Simulation summary

When Ta$_8$Co$_2$AlGa (space group P422) (under biaxial strain of -1% in the (001) plane) is calculated with HISS, the calculated bandgap energy is 0.00 eV.
When the (0001) surface of Mg3V2O8 (space group R-3m) (13.7 Å film) is calculated with LDA, the calculated bandgap energy is 1.55 eV. When bulk Mg3V2O8 (Cmce) is measured, the optical gap is 3.85 eV (fundamental absorption boundary, optical absorption).
We ran HSE06+D3 on Sn(PF6)2 (space group Fd-3m) and found that its calculated bandgap energy is 6.47 eV.
We ran HSE03 on BaLuO$_6$Br (space group P312) (P = 3 GPa) and found that its calculated bandgap energy is 2.76 eV.
We ran HSE on La$_5$Sn$_3$N (space group P6$_3$/mcm) and found that its calculated bandgap energy is 0.00 eV.
We ran HSE on Eu$_2$PdGe (space group Amm2) and found that its calculated bandgap energy is 0.00 eV.
When Ni$_4$BGe (space group P4/mmm) (in the unit cell of Ni$_4$BSi) is calculated with LAK, the calculated bandgap energy is 0.00 eV.
We ran r²SCAN on MnGa (space group I$\bar{4}$m2) (remark: not the ground state) and found that its calculated bandgap energy is 0.00 eV.
When Sr$_2$RhCoSi$_2$ (space group P$\bar{4}$m2) is calculated with HSE, the calculated bandgap energy is 0.00 eV.
When SrCaN (space group R3m) is calculated with r2SCAN+rVV10, the calculated bandgap energy is 0.00 eV.
When Fe2TiSi (space group Fm-3m) is calculated with LC-ωPBE (remark: doubtful: differences from other cells or methods may come from unequal k-meshes, smearings or other settings), the calculated bandgap energy is 6.68 eV. Experiment gives Fe2TiSi (full Heusler L2_1, Fm-3m) a band gap of 0.4 eV (film, 300 K, optical absorption).
When NaGaWO5 (space group C2/c) is calculated with HSE, the calculated bandgap energy is 3.89 eV.
We ran HSE on TlAg$_3$MnSe$_4$ (space group P$\bar{4}$3m) and found that its calculated bandgap energy is 0.00 eV.
When InF$_2$ (space group C2/c) is calculated with GW (G0W0 from r2SCAN), the calculated bandgap energy is 3.46 eV.
We ran r2SCAN+rVV10 on KLiTe$_2$ (space group Pnma) and found that its calculated bandgap energy is 0.93 eV.
When Rb$_2$AuH (space group R$\bar{3}$m) is calculated with DD-PBE0, the calculated bandgap energy is 3.74 eV.
When KZn4P3 (space group R-3m, No. 166) is calculated with r²SCAN, the calculated bandgap energy is 0.73 eV.
We ran HSE on HfVSn$_2$O$_8$ (space group Immm) and found that its calculated bandgap energy is 2.80 eV.
When hexagonal Pr$_2$O$_3$ (at the r2SCAN geometry) is calculated with r2SCANh (remark: 4f levels left out), the calculated bandgap energy is 4.97 eV. In the lab, it shows a band gap of 3.9 eV (single crystal, optical absorption edge).
When Ba$_2$CaRuSe$_6$ (space group I4/m) (under biaxial strain of +1.2% in the (001) plane) is calculated with GGA-PBEsol, the calculated bandgap energy is 0.00 eV.
We ran HSE on Tl$_3$BiPu$_2$Te$_6$ (space group C2/m) and found that its calculated bandgap energy is 1.00 eV.
We ran HSE on C$_{14}$H$_{26}$N$_2$O$_{10}$ (space group P1) and found that its calculated bandgap energy is 6.49 eV.
We ran r²SCAN on KAsF$_4$ (space group C2) (biaxially strained by +1.5% in the (001) plane, cell otherwise fixed) and found that its calculated bandgap energy is 5.27 eV.
When B$_4$PAsSb$_2$ (space group R3m) is calculated with M08-HX, the calculated bandgap energy is 3.04 eV.